BaZnSe2 (Pmc21) was studied in r2SCAN+rVV10 shifted to the HSE06 gap, where its refractive index extrapolated to infinite wavelength equals 2.43, its ε∞ equals 5.91, its 589 nm refractive index equals 2.76, its static electronic birefringence equals 0.018, its birefringence Δn at 589 nm equals 0.077 and its threshold energy for direct absorption of 1 per micrometer equals 2.06 eV.
Within r2SCAN+rVV10 shifted to the HSE06 gap, MgHg4S5 (P3m1) is found to have a refractive index extrapolated to infinite wavelength of 2.76, an ε∞ of 7.59, a 589 nm refractive index of 2.67, a static electronic birefringence of 0.103, a birefringence Δn at 589 nm of 0.058 and a threshold energy for direct absorption of 1 per micrometer of 0.75 eV.
Within r2SCAN+rVV10 shifted to the HSE06 gap, C14H14Cl2N4Zn (P21) is found to have a refractive index extrapolated to infinite wavelength of 1.75, an ε∞ of 3.07, a 589 nm refractive index of 1.79, a static electronic birefringence of 0.141, a birefringence Δn at 589 nm of 0.156 and an Abbe number (νd) of 30.
GaO (P41212) was studied in r2SCAN shifted to the HSE06 gap, where its refractive index extrapolated to infinite wavelength equals 1.89, its ε∞ equals 3.58, its 589 nm refractive index equals 1.94, its static electronic birefringence equals 0.088, its birefringence Δn at 589 nm equals 0.095 and its Abbe number (νd) equals 23.
SrCaTiO4 (I4mm) was studied in r2SCAN shifted to the HSE06 gap, where its refractive index extrapolated to infinite wavelength equals 2.06, its ε∞ equals 4.24, its 589 nm refractive index equals 2.12, its static electronic birefringence equals 0.036, its birefringence Δn at 589 nm equals 0.038 and its Abbe number (νd) equals 24.
Within r2SCAN+U shifted to the HSE06 gap, CaFe4(PO4)4 (P1) is found to have a refractive index extrapolated to infinite wavelength of 1.65, an ε∞ of 2.71, a 589 nm refractive index of 1.67, a static electronic birefringence of 0.023, a birefringence Δn at 589 nm of 0.042 and a threshold energy for direct absorption of 1 per micrometer of 2.06 eV.
Within r2SCAN+rVV10 shifted to the HSE06 gap, C22H34Al2N2 (P-1) is found to have a refractive index extrapolated to infinite wavelength of 1.71, an ε∞ of 2.93, a 589 nm refractive index of 1.76, a static electronic birefringence of 0.312, a birefringence Δn at 589 nm of 0.370 and an Abbe number (νd) of 19.
Within r2SCAN+rVV10 shifted to the HSE06 gap, Cu2HgI3Cl (Cm) is found to have a refractive index extrapolated to infinite wavelength of 2.40, an ε∞ of 5.78, a 589 nm refractive index of 2.67, a static electronic birefringence of 0.367, a birefringence Δn at 589 nm of 0.638 and a threshold energy for direct absorption of 1 per micrometer of 1.49 eV.
dreyerite (BiVO4) was studied in r2SCAN shifted to the HSE06 gap, where its refractive index extrapolated to infinite wavelength equals 2.29, its ε∞ equals 5.23, its 589 nm refractive index equals 2.38, its static electronic birefringence equals 0.245, its birefringence Δn at 589 nm equals 0.289 and its Abbe number (νd) equals 18. In the lab, BiVO4 (phase not stated) shows a refractive index of 2.45 (single crystal, at 670 nm, mean refractive index).
Within r2SCAN shifted to the HSE06 gap, Li5IrO4 (C2/m) is found to have a refractive index extrapolated to infinite wavelength of 2.01, an ε∞ of 4.06, a 589 nm refractive index of 1.89, a static electronic birefringence of 0.272, a birefringence Δn at 589 nm of 0.215 and a threshold energy for direct absorption of 1 per micrometer of 1.89 eV.
RbK3Na2Bi2 (P3m1) was studied in r2SCAN+rVV10 shifted to the HSE06 gap, where its refractive index extrapolated to infinite wavelength equals 2.84, its ε∞ equals 8.04, its 589 nm refractive index equals 3.68, its static electronic birefringence equals 0.177, its birefringence Δn at 589 nm equals 0.456 and its threshold energy for direct absorption of 1 per micrometer equals 0.61 eV.
Within r2SCAN shifted to the HSE06 gap, K2La2Ti3O10 (I4/mmm) is found to have a refractive index extrapolated to infinite wavelength of 2.10, an ε∞ of 4.40, a 589 nm refractive index of 2.16, a static electronic birefringence of 0.051, a birefringence Δn at 589 nm of 0.049 and an Abbe number (νd) of 27.
Sr4MnRe2O12 (R-3m) was studied in r2SCAN+U shifted to the HSE06 gap, where its refractive index extrapolated to infinite wavelength equals 2.40, its ε∞ equals 5.74, its 589 nm refractive index equals 2.08, its static electronic birefringence equals 0.105, its birefringence Δn at 589 nm equals 0.513 and its threshold energy for direct absorption of 1 per micrometer equals 1.60 eV.
Within r2SCAN shifted to the HSE06 gap, TlNdP4O12 (P21/c) is found to have a refractive index extrapolated to infinite wavelength of 1.69, an ε∞ of 2.84, a 589 nm refractive index of 1.70, a static electronic birefringence of 0.006, a birefringence Δn at 589 nm of 0.007 and an Abbe number (νd) of 57.
Within r2SCAN+U shifted to the HSE06 gap, Sr3YFeO6 (R-3c) is found to have a refractive index extrapolated to infinite wavelength of 1.95, an ε∞ of 3.82, a 589 nm refractive index of 2.00, a static electronic birefringence of 0.079, a birefringence Δn at 589 nm of 0.090 and an Abbe number (νd) of 26.
AgCu2InF8 (I-4) was studied in r2SCAN shifted to the HSE06 gap, where its refractive index extrapolated to infinite wavelength equals 1.70, its ε∞ equals 2.88, its 589 nm refractive index equals 1.81, its static electronic birefringence equals 0.102, its birefringence Δn at 589 nm equals 0.160 and its threshold energy for direct absorption of 1 per micrometer equals 2.70 eV.
Within r2SCAN shifted to the HSE06 gap, Tl2Cr2TeS6 (C2/m) is found to have a refractive index extrapolated to infinite wavelength of 3.29, an ε∞ of 10.8, a 589 nm refractive index of 3.17, a static electronic birefringence of 0.216, a birefringence Δn at 589 nm of 0.450 and a threshold energy for direct absorption of 1 per micrometer of 1.36 eV.
Within r2SCAN+U+rVV10 shifted to the HSE06 gap, KTlFeCl5 (C2/c) is found to have a refractive index extrapolated to infinite wavelength of 1.85, an ε∞ of 3.40, a 589 nm refractive index of 1.94, a static electronic birefringence of 0.078, a birefringence Δn at 589 nm of 0.119 and a threshold energy for direct absorption of 1 per micrometer of 2.75 eV.
AgVF6 (C2/m) was studied in r2SCAN shifted to the HSE06 gap, where its refractive index extrapolated to infinite wavelength equals 1.99, its ε∞ equals 3.95, its 589 nm refractive index equals 2.53, its static electronic birefringence equals 0.130, its birefringence Δn at 589 nm equals 0.325 and its threshold energy for direct absorption of 1 per micrometer equals 2.19 eV.
Within r2SCAN shifted to the HSE06 gap + spin-orbit coupling, Fr2NaBiI6 (Fm-3m) is found to have a refractive index extrapolated to infinite wavelength of 2.17, an ε∞ of 4.70, a 589 nm refractive index of 2.45, a threshold energy for direct absorption of 1 per micrometer of 2.40 eV, a theoretical absorption edge offset above Eg of 0.07 eV and a threshold energy for direct absorption of 10 per micrometer of 2.61 eV.
PbSO3 (Pnma) was studied in r2SCAN shifted to the HSE06 gap, where its refractive index extrapolated to infinite wavelength equals 2.03, its ε∞ equals 4.12, its 589 nm refractive index equals 2.08, its static electronic birefringence equals 0.016, its birefringence Δn at 589 nm equals 0.023 and its Abbe number (νd) equals 29. In the lab, PbSO3 (P21/m) shows a refractive index of 2.052 (at 589 nm, immersion liquids).
AsTeAt (P3m1) was studied in r2SCAN+rVV10 shifted to the HSE06 gap, where its refractive index extrapolated to infinite wavelength equals 4.39, its ε∞ equals 19.2, its 589 nm refractive index equals 5.22, its static electronic birefringence equals 0.522, its birefringence Δn at 589 nm equals 0.306 and its threshold energy for direct absorption of 1 per micrometer equals 1.32 eV.
Within r2SCAN+U shifted to the HSE06 gap, La2CoCrO6 (P21/c) is found to have a refractive index extrapolated to infinite wavelength of 2.29, an ε∞ of 5.23, a 589 nm refractive index of 2.38, a static electronic birefringence of 0.026, a birefringence Δn at 589 nm of 0.030 and an Abbe number (νd) of 17.
K3Gd(C2O4)3·3H2O (P-1) was studied in r2SCAN+rVV10 shifted to the HSE06 gap, where its refractive index extrapolated to infinite wavelength equals 1.59, its ε∞ equals 2.52, its 589 nm refractive index equals 1.60, its static electronic birefringence equals 0.135, its birefringence Δn at 589 nm equals 0.144 and its Abbe number (νd) equals 53.